Simulation summary

DFT (r2SCAN) predicts that the (101) surface of chalcopyrite InGaP2 in I-42d (ending in half a plane of P over In) has a specific surface energy of 1.03 J/m².

DFT (r2SCAN) gives intermetallic Ga₃Al₅ in Fmmm a bulk elastic modulus of 78 GPa.

DFT (r2SCAN) predicts that monoclinic Pt₃Si has a ⟨ε_2^inter⟩ (λ = 800–2500 nm) of 38.6, a mean absorption cross section per unit volume of a small sphere in water at wavelengths from 700 to 1350 nm of 4.0 μm² per μm³ and a mean absorption cross section per unit volume of a small sphere in water at wavelengths from 400 to 700 nm of 12.6 μm² per μm³.

SevenNet-l3i5 (machine-learned potential) predicts that Ga2CS in I-42d (remark: without LO-TO splitting) has a top zone-centre optical mode of 591 cm-1.

DFT (r2SCAN) gives BaZn₂As₂O₈ in R-3 (at T = 300 K) a median velocity of phonons carrying heat along the worst-conducting direction of 1.5 km/s and a τ_median of heat carriers along the axis of smallest κ of 8.4 ps.

DFT (r2SCAN) predicts that a dilute Sr solute in Ce3In in Pm-3m (remark: it replaces Ce; with a chemical potential of -0.15 eV for the replaced atom) has a ΔH_sol (elemental solute reference) of 0.62 eV.

DFT (r2SCAN) gives potassium lithium scandium chloride (KLi₂ScCl₆) in R3 a formation energy per atom of -2.24 eV/atom.

r2SCAN+U gives rubidium thallium plutonium chloride (RbTl₂PuCl₆) in P2₁/c a Pu local moment of 4.72 μB.

DFT (r2SCAN) gives intermetallic YZrIr in Pnma an yttrium 4d density of states at the Fermi energy per eV per yttrium atom of 0.76, a zirconium 4d density of states at the Fermi energy per eV per zirconium atom of 0.99 and an iridium 5d density of states at the Fermi energy per eV per iridium atom of 0.22.

DFT (r2SCAN) gives zinc beryllium selenide (ZnBe₃Se₄) in P-43m a position of the strongest Raman peak of 107 cm-1, a % of total integrated Raman intensity in the dominant peak of 31, a Raman scattering efficiency of the most intense mode of 140 ×10⁻⁹ per cm per sr, a sum of the scattering efficiencies of all Raman lines of 440 ×10⁻⁹ per cm per sr and a mean optical dielectric constant of 5.78.

r2SCAN+rVV10 with HSE06 band edges gives a sodium interstitial defect (Naᵢ) in cubic indium arsenide in F-43m (defect formation energy minimized over growth conditions) a formation energy ΔE_f with the Fermi level at the center of the bandgap of 0.11 eV.

DFT (r2SCAN) gives intermetallic PtCuSn₂ in P-3m1 (remark: metallic, and in good metals electrons carry most of the heat) a ratio of bulk modulus to shear modulus of 2.86, a longitudinal acoustic velocity of 3.89 km/s, a transverse sound velocity of 1.90 km/s, a Debye velocity of 2.13 km/s, a T_D of 236 K and a minimum phonon thermal conductivity of 0.59 W/(m·K).

DFT (r2SCAN) gives a (001)-oriented intermetallic TiTa₆W₅ surface in Immm (remark: on the TiTa2W side of (001), with the saddle 2.97 eV below the gas) a DFT-r2SCAN reaction barrier for CO₂ dissociation starting from the free molecule and clean surface of 0.00 eV.

DFT (r2SCAN) gives manganese ruthenium iridium germanide (MnRuIrGe) in F-43m a formation energy per atom of -0.36 eV/atom.

DFT (r2SCAN) predicts that intermetallic Sc₄Co₃Pd in P4/mmm has a log-log slope of magnetic moment versus volume of 1.69 and a bulk modulus B of 104 GPa.

DFT (r2SCAN) gives intermetallic Tm₂Ni₂Al in Immm a thulium 5d density of states at the Fermi energy per eV per thulium atom of 0.48, a nickel 3d density of states at the Fermi energy per eV per nickel atom of 0.43 and an aluminum 3p density of states at the Fermi energy per eV per aluminum atom of 0.59.

hybrid DFT (HSE06) gives strontium zinc oxide in R-3m (under biaxial strain of +2% in the (10-10) plane) a calculated band gap E_g of 3.70 eV. When SrZnO2 (Pnma) is measured, the band gap is 3.95 eV (nanostructure, optical absorption edge).

r2SCAN with HSE06 band edges predicts that the TiSi₂–BeTe(001) interface (remark: this method failed a lab check: a barrier's change between two contacts on one III–V crystal; this method failed a lab check: a barrier's change between two nitrides or other such compounds on Si or Ge) has an electron Schottky barrier of 1.55 eV and a hole Schottky barrier of 0.86 eV.

DFT (r2SCAN) gives intermetallic Zr₂RhZn in P4/mmm an electric field gradient V_zz at Zr of -5.40 ×10²¹ V/m², an EFG asymmetry (Zr) of 0.70, a magnitude of C_Q(Zr) of 23.0 MHz, a highest zero-field quadrupole resonance frequency of the Zr nuclei of 6.39 MHz, an electric field gradient V_zz at Rh of 4.90 ×10²¹ V/m² and an EFG asymmetry (Rh) of 0.00.

DFT (r2SCAN) gives Ti₅B₂Sb in I4/mcm an electric field gradient V_zz at B of 0.47 ×10²¹ V/m², an EFG asymmetry (B) of 0.05, a magnitude of C_Q(B) of 0.462 MHz, a highest zero-field quadrupole resonance frequency of the B nuclei of 0.231 MHz, an electric field gradient V_zz at Sb of 9.04 ×10²¹ V/m² and an EFG asymmetry (Sb) of 0.00.

DFT (r2SCAN) gives intermetallic Pd₂In₃ in P-3m1 (+2% uniaxial deformation along [11-20], cell otherwise fixed) a DOS near E_F (about ±0.2 eV) of 0.288 states/eV per atom, a strain-induced change in total energy of 3.585 meV atom⁻¹ and a σ (uniaxial, tension positive) of 2.711 GPa.

r2SCAN+U gives zirconium vanadium oxide (ZrVO₄) in P2/c (at T = 300 K) a heat-carrier mean free path (median) of 25 nm, a κ-weighted median phonon speed of 4.0 km/s and a median relaxation time τ of the heat carriers of 5.7 ps.

r2SCAN+rVV10 predicts that C₇H₁₉Cl₂N₃OPtS in Cc has an energy above hull (E_hull) of 209 meV atom⁻¹, a cohesive energy of 4.01 eV/atom, a crystal density of 2.13 g/cm³ and a SOC-corrected formation energy of -0.265 eV/atom.

r2SCAN+D3(BJ) predicts that an ultrathin sheet of LuH₂Br in R-3m (1-layer) has a formation energy per atom of -1.26 eV/atom.

Meep, on r2SCAN gives Zr₄BN₃ in Pm-3m a wire-grid polarizer extinction ratio at 365 nm of 16.2 dB and an optical transmission through the wire-grid polarizer (WGP) at 365 nm of 67 %.

DFT (r2SCAN) gives strontium rhodium iridium boride (Sr₂Rh₃Ir₂B₄) in Fmmm a ⟨ε_2^inter⟩ (800–2500 nm) of 19.

r2SCAN+rVV10 predicts that a small hole polaron in defect chalcopyrite zinc gallium telluride (remark: no self-trapped carrier was found) has a polaron binding energy of 0.00 eV.

r2SCAN with HSE06 band edges predicts that Ti on Si's site in beta-Si3N4 in P63/m (in the growth that favours it most) has a formation energy ΔE_f with the Fermi level at the center of the bandgap of 1.47 eV.

DFT (r2SCAN) predicts that silver zinc gallium sulfide (AgZn₂GaS₄) in I-42m (at T = 600 K) has a κ_lat (a axis) of 2.1 W/(m·K), a lattice thermal conductivity along the b axis of 2.1 W/(m·K) and a lattice thermal conductivity κ_l in the c direction of 1.8 W/(m·K).

DFT (r2SCAN) gives intermetallic LaFe₂In in Pmma an In 5s orbital occupancy per atom of 1.2, an occupied In 5s band centre relative to E_F of -5.74 eV, an In 5p orbital occupancy per atom of 2.2 and an occupied In 5p band centre relative to E_F of -2.05 eV.

DFT (r2SCAN) gives intermetallic V₃Ru₅ in Pbam a N(E_F) of 0.37 per eV per atom.

HSE06 with spin–orbit coupling gives Ge₅Si₁₁ in P1 a n_i at 600 K of 2.5e+15 cm^-3 and a n_i at 900 K of 1.5e+17 cm^-3.